Simulation summary

Formula & Space group & experimental value & Method & Remark & Result \\
\hline
C12H8N4Nd2O14 & C2/c & - & r²SCAN+rVV10 & - & hole DOS effective mass 3.6 m₀; 300 K effective density of valence-band states N$_{V}$ 1.7e+20 cm^-3; splitting of the top two valence bands 0.00 eV \\
scheelite-type CaMoO4 & I41/a & band gap 4.5 eV (tetragonal scheelite, single crystal, optical absorption) & HSEsol & - & calculated band gap 4.81 eV \\
intermetallic HfZrNb$_{2}$ & Cmm2 & - & DFT (r2SCAN) & - & ħω_p 4.88 eV; Fermi-surface rms average of v$_{F}$ 3.70 ×10⁵ m/s; ρ$_{0λ}$ product 8.29 ×10⁻¹⁶ Ω m²; lowest plasma frequency ω$_{p}$ 3.87 eV; largest intraband plasma frequency 5.71 eV; ρλ product along the best axis 6.33 ×10⁻¹⁶ Ω m² \\
intermetallic NbPdGa & I4mm & - & DFT (r2SCAN) & - & formation energy per atom -0.47 eV per atom \\
intermetallic TiNi$_{14}$Al & P4/mmm & - & DFT (r2SCAN) & - & saturation magnetization 0.48 T; spin polarization at the Fermi level -76 % \\
P63/mmc Ru(0001) on P-4m2 AlGaAs2(100) [zincblende (110)] & - & - & r²SCAN+rVV10 with HSE06 band edges & this method failed a lab check: a barrier's change between two metals on one substrate & n-SBH 0.53 eV; p-SBH 1.22 eV \\
ZrTa2N & P4/nmm & - & the Boltzmann equation for a metal (r²SCAN, scaled by Ziman's formula, with PBEsol's spin-orbit correction) & - & electron-phonon resistivity at 77 K in the Ziman approximation 6.14 μΩ·cm \\
CsPOS$_{2}$ & Pnna & - & r²SCAN+rVV10 & - & volume 26.1 A^3/atom \\
Na5PS4F2 & Amm2 & - & DFT (r2SCAN) & - & average Bader charge of Na 0.88 e; average Bader charge of P 1.58 e; average Bader charge of S -1.04 e; average Bader charge of F -0.91 e \\
C8H10Cl2O4Pb2 & P21/c & - & r²SCAN+rVV10 & - & elastic tensor component C$_{44}$ 14.9 GPa; elastic tensor component C$_{55}$ 16.2 GPa; elastic tensor component C$_{66}$ 13.6 GPa; elastic tensor component C$_{15}$ 15.8 GPa; elastic tensor component C$_{25}$ 8.2 GPa; elastic tensor component C$_{35}$ 3.0 GPa \\
CaPbHf2O6 & Imm2 & - & hybrid DFT (HSE06) & - & D$_{calc}$ 8.675 g cm⁻³; mean nearest-neighbor separation 2.153 Å; lattice parameter a 5.787 Å; length of lattice vector b 8.062 Å; length of lattice vector c 5.746 Å; average Ca-site bond length (12 nearest neighbors) 2.887 Å \\
AsSCl & P2$_{1}$/c & - & r²SCAN+rVV10 & - & effective electron mass at 10° to the a* axis 0.66 m₀; electron effective mass along b 0.83 m₀; effective mass of electrons at an angle of 10° to the crystallographic c axis 1.4 m₀ \\